DFT results

Crystal  Symmetry  observed  Method  Result
C11H14N2OS  P-1, No. 2  -  r2SCAN+rVV10 shifted to the HSE06 gap  refractive index at 589 nm (at 35° from a) 1.74; refractive index at 589 nm (at 44° from c) 1.84; refractive index at 589 nm (at 41° from b) 1.90
Pa2CrTlO8  Cmmm, No. 65  -  r2SCAN shifted to the HSE06 gap  refractive index at 589 nm (along a) 2.22; refractive index at 589 nm (along b) 2.12; refractive index at 589 nm (along c) 2.31
Rb2SbB3O8  P2_1/c, No. 14  -  r2SCAN shifted to the HSE06 gap  refractive index at 589 nm (along c) 1.63; refractive index at 589 nm (along b) 1.65; refractive index at 589 nm (perpendicular to the bc plane) 1.68
buetschliite-type K2MnSe2O6  -  -  r2SCAN+U shifted to the HSE06 gap  refractive index at 589 nm (across c) 1.86; refractive index at 589 nm (along c) 1.68
AgPdGaO4  Imma  -  r2SCAN shifted to the HSE06 gap  refractive index at 589 nm (along a) 4.00; refractive index at 589 nm (along b) 3.52; refractive index at 589 nm (along c) 3.61
BeHBr  Cmc21  -  r2SCAN+rVV10 shifted to the HSE06 gap  refractive index at 589 nm (along a) 1.92; refractive index at 589 nm (along b) 1.82; refractive index at 589 nm (along c) 1.77
Tl3CmS3  P21/m  -  r2SCAN+rVV10 shifted to the HSE06 gap  refractive index at 589 nm (at 41° from c) 3.13; refractive index at 589 nm (along b) 3.15; refractive index at 589 nm (at 48° from a) 3.28
RbK2AgO2  Pnnm  -  r2SCAN shifted to the HSE06 gap  refractive index at 589 nm (along a) 1.88; refractive index at 589 nm (along b) 1.90; refractive index at 589 nm (along c) 1.82
SnNiNa2F8  Cmmm, No. 65  -  r2SCAN+U shifted to the HSE06 gap  refractive index at 589 nm (along a) 1.44; refractive index at 589 nm (along b) 1.41; refractive index at 589 nm (along c) 1.45
Cs2YbCl4  I4/mmm  -  r2SCAN+rVV10 shifted to the HSE06 gap  refractive index at 589 nm (across c) 1.69; refractive index at 589 nm (along c) 1.66
CsSbF6  R-3  refractive index = 1.4 (powder, at 589 nm, in the basal plane, grain immersion in white light), refractive index = 1.406 (powder, at 589 nm, along c, grain immersion in white light)  r2SCAN shifted to the HSE06 gap  refractive index at 589 nm (across c) 1.44; refractive index at 589 nm (along c) 1.45
SnCsH  P2_1/m, No. 11  -  r2SCAN+rVV10 shifted to the HSE06 gap  refractive index at 589 nm (at 11° from a) 2.45; refractive index at 589 nm (at 32° from c) 2.90; refractive index at 589 nm (along b) 3.90